## UWCN (space group Pnma)
r2SCAN meta-GGA results
remark: the magnetic order is undecided
magnetic moment per atom: 0.00 μB/atom

## PaB (space group Cmcm)
r2SCAN meta-GGA results
ρ_calc: 13.02 g/cc
formation energy with respect to competing phases: 211 meV per atom
atomization energy per atom: 6.59 eV atom⁻¹
density of states at the Fermi energy: 1.13 per eV per atom

## monoclinic TeI (space group Cm)
optB86b-vdW results
formation energy with respect to competing phases: -9 meV per atom

## tetragonal SnTiS4 (space group I-4)
DFT (PBEsol) results
ρ_calc: 3.230 g/cc
average nearest-neighbor distance: 2.288 Å
unit cell dimension a: 5.466 Å
c-axis lattice parameter: 10.14 Å
mean bond length between the Ti site and its 4 nearest neighbours: 2.263 Å

## RbKBr2F4 (space group P4/mmm)
r2SCAN meta-GGA results
ΔH_f: -1.82 eV atom⁻¹

## zinc-blende AlP, +1% isotropic strain within the (001) plane
DFT (PBEsol) results
ρ_calc: 2.333 g/cc
average nearest-neighbor distance: 2.375 Å
d_min(Al–first shell): 2.375 Å
maximum first-shell bond length around aluminum: 2.375 Å
out-of-plane strain normal to (001): -1.045 %
expt.: unstrained AlP (cubic, F-43m): density 2.4 g/cm³ (300 K)

## tetragonal Mg2Tl3Cs2F9 (space group I4/mmm)
r²SCAN+rVV10 results
volume: 17.6 Å^3/atom

## rhombohedral AlFeO3 (space group R3c)
r²SCAN+U results
magnetic moment per atom: 0.00 μB/atom
expt.: AlFeO3 (orthorhombic, Pna21): saturation moment per atom 0.08 μB (powder, approximate, spontaneous magnetization per Fe)

## orthorhombic RbO2H (space group Cmc21)
evGW0 results
calculated band gap: 6.56 eV

## ScTa3C4 (space group Pm-3m)
DFT (PBEsol) results
transport spin polarisation P_t (negative for minority spin): 0.0 %

## RbKPdAs2 (space group Cmcm)
HSEsol results
volume: 28.4 Å^3/atom

## LiScAu2Sb2 (space group P-4m2)
r²SCAN+rVV10 results
volume: 21.8 Å^3/atom

## rhombohedral GaLaO3 (space group R-3c), +1.5% isotropic strain within the (0001) plane
DFT (PBEsol) results
remark: doubtful
hole eff. mass (directional harmonic avg.): 1.276 mₑ

## tetragonal Mn2MgN2 (space group I4/mmm)
r2SCAN meta-GGA results
ρ_calc: 4.79 g/cc
atomization energy per atom: 4.05 eV atom⁻¹
density of states at the Fermi energy: 0.309 per eV per atom

## hexagonal RhLaTe (space group P63mc)
r2SCAN meta-GGA results
ΔH_f: -1.28 eV atom⁻¹

## cubic GaCsF3 (space group Fm-3m)
HSE06 hybrid DFT results
calculated minimum direct band gap: 5.97 eV

## cubic Ni4GdCe (space group F-43m)
r2SCAN meta-GGA results
ρ_calc: 9.68 g/cc
atomization energy per atom: 4.75 eV atom⁻¹
density of states at the Fermi energy: 1.07 per eV per atom

## half-Heusler SnPtMn, -2% isotropic strain within the (111) plane
SevenNet-0 (machine-learned potential) results
volume: 19.8 Å^3/atom
expt.: unstrained SnPtMn (F-43m): volume 20.48 Å³/atom (diffraction)

## trigonal Al3CuNi (space group P3m1)
DFT (PBEsol) results
ρ_calc: 4.840 g/cc
average nearest-neighbor distance: 2.424 Å
unit cell dimension a: 4.061 Å
c-axis lattice parameter: 4.881 Å
mean bond length between the Ni site and its 11 nearest neighbours: 2.544 Å

## CdF2 (space group P42/mnm)
DFT (PBEsol) results
wavenumber of the lowest-lying optical phonon at the Brillouin zone centre (negative if imaginary): 30.95 cm-1

## monoclinic Ti4N5 (space group C2/m)
r2SCAN meta-GGA results
volume: 10.4 Å^3/atom

## monoclinic NaGeVSiO6 (space group C2)
r²SCAN+U results
magnetic moment per atom: 0.00 μB/atom

## AgF (space group R-3m)
r2SCAN meta-GGA results
formation energy with respect to competing phases: 14 meV per atom

## orthorhombic Sn2Hf5Sb2 (space group Cmcm)
r2SCAN meta-GGA results
ρ_calc: 11.74 g/cc
formation energy with respect to competing phases: 25 meV per atom
atomization energy per atom: 5.32 eV atom⁻¹
density of states at the Fermi energy: 0.31 per eV per atom